Calculated properties

[r2SCAN meta-GGA] orthorhombic BaCu5Au7 in #44: formation energy relative to the convex hull = 65 meV per atom, atomization energy per atom = 3.68 eV/atom, total density of states (TDOS) at EF = 0.22 per eV per atom, bare linear specific-heat coefficient γb = 6.8 mJ/(mol K²), ρ_calc = 13.79 g/cm3, E_form (SOC) = -0.183 eV/atom
[r2SCAN meta-GGA] tetragonal MgCrRh14 in #123: formation energy relative to the convex hull = 25 meV per atom, atomization energy per atom = 5.17 eV/atom, total density of states (TDOS) at EF = 1.03 per eV per atom, bare linear specific-heat coefficient γb = 39.0 mJ/(mol K²), ρ_calc = 11.41 g/cm3
[r2SCAN meta-GGA] trigonal Ta4Nb5 in #164: formation energy relative to the convex hull = 6 meV per atom, atomization energy per atom = 7.11 eV/atom, total density of states (TDOS) at EF = 1.26 per eV per atom, bare linear specific-heat coefficient γb = 26.73 mJ/(mol K²), ρ_calc = 12.17 g/cm3, E_form (SOC) = -0.003 eV/atom
[r2SCAN meta-GGA] tetragonal Pd5In2Sb in #139: formation energy relative to the convex hull = 83 meV per atom, atomization energy per atom = 3.94 eV/atom, total density of states (TDOS) at EF = 0.42 per eV per atom, bare linear specific-heat coefficient γb = 7.92 mJ/(mol K²), ρ_calc = 10.79 g/cm3, E_form (SOC) = -0.449 eV/atom
[r2SCAN meta-GGA] orthorhombic FeB4 in #71: formation energy relative to the convex hull = 40 meV per atom, atomization energy per atom = 5.95 eV/atom, total density of states (TDOS) at EF = 0.15 per eV per atom, bare linear specific-heat coefficient γb = 1.80 mJ/(mol K²), ρ_calc = 4.56 g/cm3; vs measured: FeB4 (Pnnm): Sommerfeld coefficient 10.2 mJ/(mol K²) (from the specific heat)
[r2SCAN meta-GGA] tetragonal V3P in #82: formation energy relative to the convex hull = 16 meV per atom, atomization energy per atom = 5.07 eV/atom, total density of states (TDOS) at EF = 0.71 per eV per atom, bare linear specific-heat coefficient γb = 6.64 mJ/(mol K²), ρ_calc = 5.99 g/cm3
[r2SCAN meta-GGA] monoclinic MgPd3Pt2 in #11: formation energy relative to the convex hull = 49 meV per atom, atomization energy per atom = 4.58 eV/atom, total density of states (TDOS) at EF = 0.89 per eV per atom, bare linear specific-heat coefficient γb = 12.54 mJ/(mol K²), ρ_calc = 13.44 g/cm3, E_form (SOC) = -0.345 eV/atom
[r2SCAN meta-GGA] orthorhombic CeCu4Al in #65: formation energy relative to the convex hull = 0.0 meV per atom, atomization energy per atom = 4.12 eV/atom, total density of states (TDOS) at EF = 0.67 per eV per atom, bare linear specific-heat coefficient γb = 9.48 mJ/(mol K²), ρ_calc = 7.40 g/cm3; vs measured: CeCu4Al (P6/mmm): Sommerfeld coefficient 1999.8 mJ/(mol K²) (C/T below 1 K)
[r2SCAN+rVV10] tetragonal ScZrSb2 in #141: formation energy relative to the convex hull = 53 meV per atom, atomization energy per atom = 4.88 eV/atom, total density of states (TDOS) at EF = 0.48 per eV per atom, bare linear specific-heat coefficient γb = 4.52 mJ/(mol K²), ρ_calc = 6.36 g/cm3, E_form (SOC) = -0.931 eV/atom
[r2SCAN meta-GGA] PtCu in P4/mmm: formation energy relative to the convex hull = 31 meV per atom, atomization energy per atom = 4.94 eV/atom, total density of states (TDOS) at EF = 0.79 per eV per atom, bare linear specific-heat coefficient γb = 3.74 mJ/(mol K²), ρ_calc = 15.93 g/cm3, E_form (SOC) = -0.140 eV/atom; vs measured: PtCu (Fm-3m): Sommerfeld coefficient 1.65 mJ/(mol K²) (disordered); PtCu (rhombohedral mineral, R-3m): density 15.63 g/cm³ (calculated from X-ray cell)
[r2SCAN meta-GGA] ZrVGa2 in Pnma: formation energy relative to the convex hull = 89 meV per atom, atomization energy per atom = 4.46 eV/atom, total density of states (TDOS) at EF = 0.55 per eV per atom, bare linear specific-heat coefficient γb = 5.16 mJ/(mol K²), ρ_calc = 6.95 g/cm3
[r2SCAN+rVV10] tetragonal Sr2Ge2Bi in #127: formation energy relative to the convex hull = 62 meV per atom, atomization energy per atom = 3.61 eV/atom, total density of states (TDOS) at EF = 0.24 per eV per atom, bare linear specific-heat coefficient γb = 2.85 mJ/(mol K²), ρ_calc = 6.19 g/cm3, E_form (SOC) = -0.697 eV/atom
[r2SCAN meta-GGA] Y2Ni3Si in P63/mmc: formation energy relative to the convex hull = 26 meV per atom, atomization energy per atom = 5.06 eV/atom, total density of states (TDOS) at EF = 0.52 per eV per atom, bare linear specific-heat coefficient γb = 7.44 mJ/(mol K²), ρ_calc = 6.83 g/cm3
[r2SCAN meta-GGA] cubic Mg6VH16 in #225: formation energy relative to the convex hull = 88 meV per atom, atomization energy per atom = 2.43 eV/atom, total density of states (TDOS) at EF = 0.05 per eV per atom, bare linear specific-heat coefficient γb = 2.8 mJ/(mol K²), ρ_calc = 1.73 g/cm3
[r2SCAN meta-GGA] monoclinic Pd6Ag5Au in #12: formation energy relative to the convex hull = 1 meV per atom, atomization energy per atom = 3.62 eV/atom, total density of states (TDOS) at EF = 0.50 per eV per atom, bare linear specific-heat coefficient γb = 14.0 mJ/(mol K²), ρ_calc = 11.9 g/cm3, E_form (SOC) = -0.085 eV/atom
[r2SCAN meta-GGA] rhombohedral Ba2NiIrGa6 in #166: formation energy relative to the convex hull = 39 meV per atom, atomization energy per atom = 3.80 eV/atom, total density of states (TDOS) at EF = 0.43 per eV per atom, bare linear specific-heat coefficient γb = 10.1 mJ/(mol K²), ρ_calc = 7.28 g/cm3, E_form (SOC) = -0.514 eV/atom
[r2SCAN meta-GGA] monoclinic La3Co2Si3 in #11: formation energy relative to the convex hull = 106 meV per atom, atomization energy per atom = 4.98 eV/atom, total density of states (TDOS) at EF = 0.46 per eV per atom, bare linear specific-heat coefficient γb = 8.72 mJ/(mol K²), ρ_calc = 6.01 g/cm3
[r2SCAN meta-GGA] La2Ni15Al2 in R-3m: formation energy relative to the convex hull = 79 meV per atom, atomization energy per atom = 4.71 eV/atom, total density of states (TDOS) at EF = 0.85 per eV per atom, bare linear specific-heat coefficient γb = 38.2 mJ/(mol K²), ρ_calc = 8.11 g/cm3
[r2SCAN meta-GGA] tetragonal Zr2PtIn in #123: formation energy relative to the convex hull = 116 meV per atom, atomization energy per atom = 5.57 eV/atom, total density of states (TDOS) at EF = 0.69 per eV per atom, bare linear specific-heat coefficient γb = 6.52 mJ/(mol K²), ρ_calc = 10.17 g/cm3, E_form (SOC) = -0.699 eV/atom
[r2SCAN+rVV10] Ba4BiTe3 in Pm-3m: formation energy relative to the convex hull = 94 meV per atom, atomization energy per atom = 4.14 eV/atom, total density of states (TDOS) at EF = 0.39 per eV per atom, bare linear specific-heat coefficient γb = 7.28 mJ/(mol K²), ρ_calc = 5.42 g/cm3, E_form (SOC) = -1.793 eV/atom
[r2SCAN meta-GGA] skutterudite SrOs4Sb12: formation energy relative to the convex hull = 0.0 meV per atom, atomization energy per atom = 4.02 eV/atom, total density of states (TDOS) at EF = 0.87 per eV per atom, bare linear specific-heat coefficient γb = 34.8 mJ/(mol K²), ρ_calc = 9.28 g/cm3, E_form (SOC) = -0.202 eV/atom; vs measured: Sommerfeld coefficient 44 mJ/(mol K²) (filled skutterudite, C/T extrapolated to 0 K)
[r2SCAN meta-GGA] CaLa2Pt2 in P4/mbm: formation energy relative to the convex hull = 18 meV per atom, atomization energy per atom = 5.28 eV/atom, total density of states (TDOS) at EF = 0.77 per eV per atom, bare linear specific-heat coefficient γb = 9.15 mJ/(mol K²), ρ_calc = 8.85 g/cm3, E_form (SOC) = -0.994 eV/atom
[r2SCAN meta-GGA] Ba2Sn5Ge in I4mm: formation energy relative to the convex hull = 113 meV per atom, atomization energy per atom = 3.44 eV/atom, total density of states (TDOS) at EF = 0.42 per eV per atom, bare linear specific-heat coefficient γb = 7.92 mJ/(mol K²), ρ_calc = 6.00 g/cm3, E_form (SOC) = -0.409 eV/atom
[r2SCAN meta-GGA] Mg4IrAg in C2/m: formation energy relative to the convex hull = 52 meV per atom, atomization energy per atom = 3.06 eV/atom, total density of states (TDOS) at EF = 0.29 per eV per atom, bare linear specific-heat coefficient γb = 4.08 mJ/(mol K²), ρ_calc = 6.11 g/cm3, E_form (SOC) = -0.242 eV/atom
[r2SCAN meta-GGA] MgIrSi2 in Cmcm: formation energy relative to the convex hull = 11 meV per atom, atomization energy per atom = 5.10 eV/atom, total density of states (TDOS) at EF = 0.26 per eV per atom, bare linear specific-heat coefficient γb = 2.44 mJ/(mol K²), ρ_calc = 7.42 g/cm3, E_form (SOC) = -0.551 eV/atom
[r2SCAN meta-GGA] Zr2Ni9Zn in P4/mmm: formation energy relative to the convex hull = 37 meV per atom, atomization energy per atom = 4.87 eV/atom, total density of states (TDOS) at EF = 0.42 per eV per atom, bare linear specific-heat coefficient γb = 11.8 mJ/(mol K²), ρ_calc = 8.79 g/cm3
[r2SCAN meta-GGA] orthorhombic TaAlSi in #43: formation energy relative to the convex hull = 69 meV per atom, atomization energy per atom = 5.78 eV/atom, total density of states (TDOS) at EF = 0.29 per eV per atom, bare linear specific-heat coefficient γb = 2.01 mJ/(mol K²), ρ_calc = 8.51 g/cm3, E_form (SOC) = -0.379 eV/atom
[r2SCAN meta-GGA] Fe3NiSb4 in P2/m: formation energy relative to the convex hull = 92 meV per atom, atomization energy per atom = 3.59 eV/atom, total density of states (TDOS) at EF = 0.54 per eV per atom, bare linear specific-heat coefficient γb = 10.16 mJ/(mol K²), ρ_calc = 8.11 g/cm3, E_form (SOC) = 0.020 eV/atom
[r2SCAN meta-GGA] GeP2 in Pa-3: formation energy relative to the convex hull = 94 meV per atom, atomization energy per atom = 3.47 eV/atom, total density of states (TDOS) at EF = 0.22 per eV per atom, bare linear specific-heat coefficient γb = 1.53 mJ/(mol K²), ρ_calc = 4.21 g/cm3
[r2SCAN meta-GGA] monoclinic NbRh6Ir2 in #12: formation energy relative to the convex hull = 65 meV per atom, atomization energy per atom = 6.15 eV/atom, total density of states (TDOS) at EF = 1.03 per eV per atom, bare linear specific-heat coefficient γb = 21.96 mJ/(mol K²), ρ_calc = 14.21 g/cm3, E_form (SOC) = -0.231 eV/atom
[r2SCAN meta-GGA] tetragonal Ag4Au5Ge in #123: formation energy relative to the convex hull = 63 meV per atom, atomization energy per atom = 3.25 eV/atom, total density of states (TDOS) at EF = 0.27 per eV per atom, bare linear specific-heat coefficient γb = 6.3 mJ/(mol K²), ρ_calc = 14.11 g/cm3, E_form (SOC) = 0.001 eV/atom
[r2SCAN meta-GGA] hexagonal Sc3PtGa2Al3 in #189: formation energy relative to the convex hull = 0.0 meV per atom, atomization energy per atom = 4.73 eV/atom, total density of states (TDOS) at EF = 0.24 per eV per atom, bare linear specific-heat coefficient γb = 5.22 mJ/(mol K²), ρ_calc = 5.76 g/cm3, E_form (SOC) = -0.924 eV/atom